DFT results

rock-salt SrO [Fm-3m, No. 225]
functional: LDA
mean linear thermal expansion coefficient at 300 K: 11.36 10⁻⁶/K
mean Grüneisen parameter at 300 K: 1.577
heat capacity at constant pressure at 300 K: 45.28 J/(mol K)
entropy at 298.15 K: 53.04 J/(mol K)
expt.: linear thermal expansion coefficient 14.2 10⁻⁶/K (rock salt), Grüneisen parameter 1.733 (rock salt, 296 K, thermodynamic, from expansion, bulk modulus and heat capacity), heat capacity 45 J/(mol K) (298.15 K, evaluated compilation), standard entropy 54.4 J/(mol K) (298 K)

orthorhombic HfAgZn2 [Cmcm, No. 63]
functional: r²SCAN
energy above hull: 127 meV/atom
cohesive energy: 3.13 eV/atom
states at Fermi level: 0.52 per eV per atom
unenhanced Sommerfeld coefficient: 4.88 mJ/(mol K²)
density: 10.37 g/cm³
formation energy with spin-orbit coupling: -0.088 eV/atom

orthorhombic Y11Fe4Ga9 [Cmmm, No. 65]
functional: r²SCAN
energy above hull: 183 meV/atom
cohesive energy: 4.14 eV/atom
states at Fermi level: 0.45 per eV per atom
unenhanced Sommerfeld coefficient: 25.4 mJ/(mol K²)
density: 5.92 g/cm³

CoWS2Se2 [P-3m1]
functional: PBEsol+DMFT
electronic heat capacity coefficient γ: 13.716 mJ/(mol K²)

La2Pd4GeP3 [P4mm]
functional: r²SCAN
energy above hull: 31 meV/atom
cohesive energy: 4.88 eV/atom
states at Fermi level: 0.35 per eV per atom
unenhanced Sommerfeld coefficient: 8.3 mJ/(mol K²)
density: 7.98 g/cm³

tetragonal Ni9Zn2Ga [P4/mmm, No. 123]
functional: r²SCAN
energy above hull: 16 meV/atom
cohesive energy: 4.13 eV/atom
states at Fermi level: 0.65 per eV per atom
unenhanced Sommerfeld coefficient: 18.4 mJ/(mol K²)
density: 9.13 g/cm³

rhombohedral MgVO2 [R-3m, No. 166]
functional: harmonic phonons (r2SCAN, with PBEsol+U's Born charges)
harmonic heat capacity at 298 K by r2SCAN: 75.6 J/(mol K)

Ta4OsFe3 [P4/mmm]
functional: PBEsol+DMFT
electronic heat capacity coefficient γ: 85.52 mJ/(mol K²)

tetragonal MnNi2 [I41/amd, No. 141]
functional: r²SCAN
energy above hull: 40 meV/atom
cohesive energy: 4.37 eV/atom
states at Fermi level: 0.51 per eV per atom
unenhanced Sommerfeld coefficient: 3.63 mJ/(mol K²)
density: 8.29 g/cm³

tetragonal PdPtSn4 [P4/mmm, No. 123]
functional: PBEsol+DMFT
electronic heat capacity coefficient γ: 5.004 mJ/(mol K²)

monoclinic MnPdCu4 [C2/m, No. 12]
functional: r²SCAN
energy above hull: 77 meV/atom
cohesive energy: 3.92 eV/atom
states at Fermi level: 0.32 per eV per atom
unenhanced Sommerfeld coefficient: 4.56 mJ/(mol K²)
density: 9.10 g/cm³

monoclinic CuPtCo2O4 [P2/m, No. 10], 1/1 superlattice
functional: PBEsol+DMFT
electronic heat capacity coefficient γ: 10.480 mJ/(mol K²)

cubic ordered In0.25Ga0.75 [Fm-3m, No. 225]
functional: r²SCAN
energy above hull: 166 meV/atom
cohesive energy: 2.56 eV/atom
states at Fermi level: 0.38 per eV per atom
unenhanced Sommerfeld coefficient: 0.89 mJ/(mol K²)
density: 6.61 g/cm³

monoclinic Ca4IrSn [C2/c, No. 15]
functional: r²SCAN
energy above hull: 39 meV/atom
cohesive energy: 3.65 eV/atom
states at Fermi level: 0.60 per eV per atom
unenhanced Sommerfeld coefficient: 8.46 mJ/(mol K²)
density: 4.39 g/cm³
formation energy with spin-orbit coupling: -0.520 eV/atom

tetragonal ScZr2Si2 [P4/mbm, No. 127]
functional: r²SCAN
energy above hull: 21 meV/atom
cohesive energy: 5.82 eV/atom
states at Fermi level: 0.66 per eV per atom
unenhanced Sommerfeld coefficient: 7.75 mJ/(mol K²)
density: 5.01 g/cm³

Ir3Si [I4/mcm]
functional: r²SCAN
lowest optical phonon at the zone centre (negative if imaginary): 47.80 cm⁻¹
mean linear thermal expansion coefficient at 300 K: 7.041 10⁻⁶/K
mean Grüneisen parameter at 300 K: 2.442
heat capacity at constant pressure at 300 K: 95.00 J/(mol K)
entropy at 298.15 K: 127.80 J/(mol K)

cubic CuTi4S8 [F-43m, No. 216]
functional: r²SCAN
energy above hull: 0.0 meV/atom
cohesive energy: 4.99 eV/atom
states at Fermi level: 0.44 per eV per atom
unenhanced Sommerfeld coefficient: 13.5 mJ/(mol K²)
density: 3.48 g/cm³

rhombohedral BaMgAu4Ga2 [R-3m, No. 166]
functional: r²SCAN
energy above hull: 110 meV/atom
cohesive energy: 3.38 eV/atom
states at Fermi level: 0.39 per eV per atom
unenhanced Sommerfeld coefficient: 7.36 mJ/(mol K²)
density: 10.61 g/cm³
formation energy with spin-orbit coupling: -0.490 eV/atom

orthorhombic Ca6PtAu5 [Cmmm, No. 65]
functional: r²SCAN
energy above hull: 40 meV/atom
cohesive energy: 3.78 eV/atom
states at Fermi level: 0.63 per eV per atom
unenhanced Sommerfeld coefficient: 17.8 mJ/(mol K²)
density: 8.57 g/cm³
formation energy with spin-orbit coupling: -0.830 eV/atom

TiNi4Au [F-43m]
functional: r²SCAN
energy above hull: 9 meV/atom
cohesive energy: 4.75 eV/atom
states at Fermi level: 0.61 per eV per atom
unenhanced Sommerfeld coefficient: 8.70 mJ/(mol K²)
density: 10.84 g/cm³
formation energy with spin-orbit coupling: -0.312 eV/atom

monoclinic Ti2Se [C2/m, No. 12]
functional: r²SCAN
energy above hull: 31 meV/atom
cohesive energy: 4.86 eV/atom
states at Fermi level: 0.59 per eV per atom
unenhanced Sommerfeld coefficient: 4.14 mJ/(mol K²)
density: 5.28 g/cm³

half-Heusler MnPdSb
functional: r²SCAN
energy above hull: 0.0 meV/atom
cohesive energy: 3.77 eV/atom
states at Fermi level: 0.30 per eV per atom
unenhanced Sommerfeld coefficient: 2.10 mJ/(mol K²)
density: 7.87 g/cm³
formation energy with spin-orbit coupling: -0.473 eV/atom

Y2Ir3Ge5 [Ibam]
functional: r²SCAN
energy above hull: 0.0 meV/atom
cohesive energy: 5.68 eV/atom
states at Fermi level: 0.34 per eV per atom
unenhanced Sommerfeld coefficient: 8.1 mJ/(mol K²)
density: 10.35 g/cm³
formation energy with spin-orbit coupling: -0.770 eV/atom

amorphous As29Sb20Te51
functional: r2SCAN+rVV10
remark: a learned potential made the glass
vibrational entropy at 300 K: 5.74 k_B per atom
zero-point energy: 19.7 meV/atom